We ran r²SCAN on HgVF6 (space group R-3) and found that its band gap pressure coefficient is -20.8 meV/GPa, its calculated volumetric deformation potential of the energy gap is 0.45 eV, its calculated volume deformation potential of the minimum direct band gap is 0.26 eV, its logarithmic volume derivative of the magnetic moment is 0.05 and its modulus of hydrostatic compression is 21.5 GPa.
When orthorhombic mercury(II) selenide (HgSe) (space group Pnma) is calculated with r2SCAN+rVV10, the band gap pressure coefficient is 32.1 meV/GPa, the calculated volumetric deformation potential of the energy gap is -0.75 eV, the calculated volume deformation potential of the minimum direct band gap is -0.75 eV and the modulus of hydrostatic compression is 23.2 GPa. Measurements on HgSe (zinc blende, F-43m) find a bulk modulus of 51.6 GPa (high-pressure elastic constant measurement).
When monoclinic lithium manganese sulfate (Li2Mn(SO4)2) (space group P21/c) is calculated with r2SCAN+U, the band gap pressure coefficient is -8.7 meV/GPa, the calculated volumetric deformation potential of the energy gap is 0.41 eV, the calculated volume deformation potential of the minimum direct band gap is -0.04 eV, the logarithmic volume derivative of the magnetic moment is 0.01 and the modulus of hydrostatic compression is 47.8 GPa.
We ran r²SCAN on Ag5(BF4)F4 (space group I-4) and found that its band gap pressure coefficient is -22.8 meV/GPa, its calculated volumetric deformation potential of the energy gap is 0.95 eV and its modulus of hydrostatic compression is 41.7 GPa.